First-principles data

formula  space group  case  method  remark  result  measured
C20H12Cl2HgN2  #13  -  r2SCAN+rVV10 shifted to the HSE06 gap  -  refractive index extrapolated to infinite wavelength 2.01; electronic dielectric constant 4.06; optical constant n at 589 nm 2.25; birefringence Δn at long wavelengths 0.181; double refraction for 589 nm light 0.429; V_d 3.5  -
MgRhF6  #148  neutral magnesium vacancy defect (Vac_{Mg}), in the magnesium-rich limit  r2SCAN meta-GGA  -  formation energy of the unrelaxed defect 10.76 eV; total moment difference (final − initial) 2 μB  -
CsSiAsTe  #186  temperature: 300  Boltzmann equation in r2SCAN  -  average lattice thermal conductivity at room temperature from the Boltzmann transport equation with r2SCAN 0.84 W/m-K; lowest directional κ_L at room temperature (r2SCAN, phonon BTE) 0.34 W/m-K; ratio of largest to smallest principal lattice thermal conductivity at room temperature from the phonon Boltzmann equation at the r²SCAN level 5.38; average frequency-normalised phonon broadening at room temperature at the r2SCAN level 2.9 %; relative coherence contribution to the lattice thermal conductivity at room temperature (r2SCAN) 12 %  -
CeRu2P2  I4/mmm  (101) surface, ending in P over Ru  r2SCAN meta-GGA  -  sphere-integrated magnetisation of the outermost cerium atoms 0.88 μB  -
NbS4  #15  (11-1) facet, 3 S termination above S, from the bulk band edges  r2SCAN+rVV10  -  surface electron affinity (EA) 3.76 eV  -
rutile germanium oxide  -  N_{i} migration, q = -1  r2SCAN meta-GGA  -  3D migration energy barrier E_m 2.11 eV  -
1T-molybdenum(IV) sulfide  -  -  r2SCAN+rVV10  -  rigidity modulus 38.1 GPa; E 91.7 GPa; Poisson's ratio ν 0.20; ρ 4.96 g/cm³; bulk modulus of elasticity 41.8 GPa; universal anisotropic index 4.9  MoS2 (P63/mmc): bulk modulus 53.4 GPa; MoS2 (hexagonal, P63/mmc): density 4900 kg/m³, or 4.9 g/cm³ (natural molybdenite); MoS2 (phase not stated): Young's modulus 270 GPa (ultrathin 2D layer)
La2Rh4GaSn3  #115  -  r2SCAN meta-GGA  -  rigidity modulus 27.3 GPa; E 76.1 GPa; Poisson's ratio ν 0.39; ρ 8.75 g/cm³; bulk modulus of elasticity 120 GPa; universal anisotropic index 0.09  -
RbAuI2  #194  -  GGA-PBEsol  -  elastic stiffness constant C33 13.35 GPa; elastic stiffness constant C44 0.30 GPa; Hill-averaged Poisson ratio 0.442  -
Tl3CdMn2F9  #164  -  r2SCAN+U  -  Mn-site μ_spin magnitude (incl. SOC) 4.24 μB  -
cubic antiperovskite Sr3PbO  -  -  HSE06 with spin–orbit coupling  -  relaxation-time-normalized electrical conductivity of the undoped crystal at room temperature 0.88 ×10¹⁸ per Ω m s; relaxation-time-normalized electrical conductivity of the undoped crystal at 600 K 3.1 ×10¹⁸ per Ω m s; relaxation-time-normalized electrical conductivity of the undoped crystal at 900 K 5.9 ×10¹⁸ per Ω m s  -
AuIn5Te8  P-42m  (001) surface  r2SCAN+rVV10  -  surface ionization potential (IP) 5.26 eV  -
Ge3Si2O(PO4)6  P-31c  Ge and Si on each other's sites, charge: 0  r2SCAN meta-GGA  -  total energy change on exchanging the positions of two nearby atoms 0.78 eV  -
Pm-3m TlCl(100) on Fm-3m SrO(100)  -  -  r2SCAN+rVV10 with HSE06 band edges  -  barrier height for holes going from the film to the substrate 0.313 eV; barrier height for electrons going from the substrate to the film -2.20 eV  -
Ti4Sn2CN  #164  -  r2SCAN meta-GGA  -  λ_dip (reflectance) 390 nm; R_min at the reflectivity dip 42 %  -
Y7SbS5  Cmcm  -  r2SCAN meta-GGA  -  occupied S 3p band center relative to the Fermi level -5.39 eV  -
NaSr2PuO6  P21/c  -  r2SCAN meta-GGA  -  one-dimensional r.m.s. amplitude of vibration of sodium atoms at 298 K 0.100 Å; one-dimensional r.m.s. amplitude of vibration of strontium atoms at 298 K 0.094 Å; one-dimensional r.m.s. amplitude of vibration of plutonium atoms at 298 K 0.067 Å; one-dimensional r.m.s. amplitude of vibration of oxygen atoms at 298 K 0.105 Å  -
antimony(III) fluoride  #148  -  r2SCAN+rVV10  -  effective mass of holes in the a–b plane 2.5 m_0; effective hole mass along the crystallographic c axis 1.5 m_0  -
Ti7Fe6  #166  -  PBEsol+DMFT  -  maximum PM-phase persistent d-shell moment 0.574 μB; maximum equal-time d-shell moment 1.860 μB; ratio of the quasiparticle effective mass to the band mass 1.578  -
CuCdAlTe3  #8  -  r2SCAN and r2SCAN+rVV10  -  max. EO coefficient r_ij 5.03 pm/V; max. electro-optic FOM (n³r) 125 pm/V; largest electro-optic n³r normalised to the permittivity along the field 11.9 pm/V  -
Bi3AlS6  R3m  -  r2SCAN+D3(BJ)  -  orientationally averaged effective hole mass (harmonic average) 0.780 m_0  -
L21 Ru2FeSi  -  -  r2SCAN with spin–orbit coupling  -  m_L(Fe) with spins along the a direction 0.050 μB  -
Pbcn MgNb2O6 (100) on Pca2_1 HfO2 (210)  -  -  r2SCAN+rVV10  -  work of separation per unit area 2.21 J/m²; shortest interatomic distance across the interface 1.95 Å; interface dipole potential -1.55 eV  -
C2H2N4O12  #14  -  r2SCAN+rVV10  -  mean C Bader volume 5.1 Å³; mean H Bader volume 4.5 Å³; mean N Bader volume 6.0 Å³; mean O Bader volume 14.3 Å³  -
apatite-type Ba5V3O12F  -  fluorine vacancy defect (Va_{F}), in the growth limit that most favours this defect  r2SCAN with HSE06 band edges  -  energy of defect formation with the Fermi level at the gap centre -1.15 eV  -
tristrontium dibismuthide  #167  -  HSE06 hybrid DFT  -  theoretical minimum direct band gap 1.096 eV  -
K2La2USe6  C2/m  -  r2SCAN+rVV10  -  main component V_zz of the EFG tensor at K -0.96 ×10²¹ V/m²; EFG asymmetry parameter η at the K site 0.10; abs(C_Q) for K 1.41 MHz; highest-frequency K NQR line 0.704 MHz; main component V_zz of the EFG tensor at La 5.67 ×10²¹ V/m²; EFG asymmetry parameter η at the La site 0.05  -
Y2Au6Al3  R-3c  -  r2SCAN meta-GGA  -  main component V_zz of the EFG tensor at Y 3.91 ×10²¹ V/m²; EFG asymmetry parameter η at the Y site 0.00; main component V_zz of the EFG tensor at Al 1.82 ×10²¹ V/m²; EFG asymmetry parameter η at the Al site 0.74; abs(C_Q) for Al 6.44 MHz; highest-frequency Al NQR line 1.78 MHz  -
CrB-type nickel monoboride  -  -  r2SCAN meta-GGA  -  average DOS within approximately ±0.2 eV of the Fermi level 0.267 states/eV per atom; average electron speed at the Fermi level 5.077 10⁵ m/s; free-carrier plasma energy averaged over all directions 5.080 eV; ⟨ρλ⟩ (orientational average) 10.95 10⁻¹⁶ Ω m²  -
beta-tungsten silicide  -  +1% uniaxial deformation along [1-100]  GGA-PBEsol  without LO-TO splitting  top zone-centre optical mode 421 cm-1  WSi2 (I4/mmm): highest zone-centre phonon 450 cm⁻¹ (film, Raman scattering)
CeAmIn6  P4/mmm  -  r2SCAN meta-GGA  -  formation enthalpy -0.51 eV/atom  -
La4ZnCd2HgSi4  #5  at 1.5 GPa  GGA-PBEsol  -  volume per atom 23.2 A^3/atom  -